Sr2AuAs2 (C2/m) / HSE06 / calculated electronic band gap E_g with SOC included: 0.00 eV
P3 Ru1 (P-1) / GW (G₀W₀@r2SCAN) / calculated direct band gap: 1.62 eV / quasiparticle residue at the top of the valence band: 0.75 / quasiparticle weight at the conduction band minimum: 0.77 / calculated electronic band gap E_g with SOC included: 1.45 eV / calculated smallest direct gap including spin–orbit coupling (SOC): 1.61 eV
MnPd4Au3 (I4/mmm) / r²SCAN / imaginary part of the dielectric constant due to interband transitions at 0.5 eV: 46 / imaginary part of the dielectric constant due to interband transitions at 0.75 eV: 44 / imaginary part of the dielectric constant due to interband transitions at 1 eV: 32 / imaginary part of the dielectric constant due to interband transitions at 1.25 eV: 27 / imaginary part of the dielectric constant due to interband transitions at 1.5 eV: 24 / imaginary part of the dielectric constant due to interband transitions at 2 eV: 19
Cd1 Cu2 Se3 Sn1 Te1 (Cm), CB electrons / HSE06 + SOC / thermoelectric power (TEP) at 600 K with doping of 1e+18 per cubic centimetre: -286 μV K⁻¹ / thermoelectric power (TEP) at 600 K with doping of 1e+19 per cubic centimetre: -133 μV K⁻¹ / thermoelectric power (TEP) at 600 K with doping of 1e+20 per cubic centimetre: -77 μV K⁻¹
Co3 Ta1 (R-3m) / r²SCAN / reflectance at a wavelength of 450 nm: 63 % / reflectance at a wavelength of 550 nm: 61 % / reflectance at a wavelength of 633 nm: 57 % / reflectance at a wavelength of 650 nm: 58 %
Ge1 H2 I2 (C2/m) / r2SCAN+rVV10 / m_e*[010]: 0.26 m_e / electron m* (∥ a): 0.26 m_e / electron effective mass along [001]: 4.8 m_e
Nb1 O7 V2 (Pa-3) / HSE06 / calculated direct band gap: 0.28 eV
Li2 O6 Te1 W1 (P21/c) / r²SCAN / average phonon frequency of the Li atoms: 349 cm⁻¹ / average phonon frequency of the W atoms: 191 cm⁻¹ / average phonon frequency of the Te atoms: 183 cm⁻¹ / average phonon frequency of the O atoms: 452 cm⁻¹
Mg1 S53 Sn24 (Cm) / HSE06 / calculated band gap: 1.88 eV
La2PdIn8 (P4/mmm) / r²SCAN / La 5d orbital occupancy per atom: 2.5 / E_F-referenced center of mass of the occupied La 5d partial DOS: -2.27 eV / La 4f orbital occupancy per atom: 0.1 / E_F-referenced center of mass of the occupied La 4f partial DOS: -1.18 eV / Pd 4d orbital occupancy per atom: 9.3 / E_F-referenced center of mass of the occupied Pd 4d partial DOS: -3.56 eV
In3 Pd2 (P-3m1) / r²SCAN / enthalpy of formation: -0.55 eV atom⁻¹; vs expt.: formation enthalpy -0.5726 eV/atom (powder, 320 K, liquid-tin solution calorimetry)
hexagonal CdS(11-20) covered by trigonal SrMg2N2(10-11) / r2SCAN+rVV10 / ideal work of separation (W_sep): 0.65 J m⁻² / shortest distance across the interface: 2.18 angstrom / interface dipole: -1.63 eV